## Cu2GeSe3 (Imm2, Z = 2, polycrystal, 295 K, powder X-ray diffraction)
Lab-measured results
conventional cell volume: 257.3 Å³

## BaF2 (Fm-3m, Z = 4, diffraction)
Lab-measured results
conventional cell volume: 238.3 Å³

## CH2O (P212121, Z = 12, diffraction)
Lab-measured results
conventional cell volume: 432.1 Å³

## Rb3Rh2Br9 (P63/mmc, 28 atoms per cell, laboratory powder X-ray diffraction)
Lab-measured results
conventional cell volume: 850.4 Å³

## Cu6BiSe6 (Pnma, 52 atoms per cell, diffraction)
Lab-measured results
conventional cell volume: 1043 Å³

## GdTeAs (Pnma, 12 atoms per cell, 153 K, diffraction)
Lab-measured results
conventional cell volume: 303.8 Å³

## CeB2C2 (P4/mbm, 10 atoms per cell, neutron powder diffraction)
Lab-measured results
conventional cell volume: 112.2 Å³

## SrPt2 (MgCu2 type, Fd-3m, Z = 8)
Lab-measured results
conventional cell volume: 467.5 Å³